Calculated properties

With PET-OMAD-S (machine-learned potential), we obtain for ferroelectric LiNbO₃ (at 16 GPa) (remark: without LO-TO splitting) a highest optical phonon frequency at Γ of 914 1/cm. In the lab, LiNbO3 (R-3) at ambient pressure shows a highest zone-centre phonon of 738 cm⁻¹ (powder, Raman scattering).

Calculations on a two-dimensional (2D) nanosheet of monoclinic Ge₂SSe (space group P2₁/m) (3 layers) with rev-vdW-DF2 yield a cleavage energy E_cl of 0.53 J m⁻².

Calculations on NaSnP (space group P63mc) with rev-vdW-DF2 yield a theoretical band gap of 0.53 eV. Experiment gives it an optical gap of 0.95 eV (from a Tauc plot for an indirect gap, at an unstated temperature, by diffuse reflectance).

With LDA, we obtain for PtRuAgAl (space group I-4m2) (on the lattice of TiRuAgAl) a N(E) within ~0.2 eV of E_F of 1.052 states/eV per atom and a Fermi-surface average of v_F of 3.202 10⁵ m/s.

With r2SCAN+rVV10, we obtain for tetragonal Ag₂BaS₂ (space group I4/mmm) a theoretical band gap of 1.38 eV.

Calculations on monoclinic Au₃TeI (space group P2₁/m) with r2SCAN+rVV10 yield an electron DOS mass of 0.20 m₀, an effective electron mass m_n* in the direction of lowest mass of 0.05 m₀, an electron effective mass in the heaviest direction of 7.30 m₀, a CB to CB+1 separation ΔE at the CBM k-point of 0.91 eV, a valence-band DOS effective mass of 0.56 m₀ and a smallest principal effective mass of holes of 0.11 m₀.

Calculations on BiCuW2O8 (space group P-1) with r2SCAN yield a formation enthalpy of -1.89 eV atom⁻¹.

Calculations on trigonal BiTeI (space group P3m1) with HSE06 yield a theoretical direct gap E_g^dir of 1.73 eV. In the lab, BiTeI (P-3m1) shows a band gap of 0.38 eV.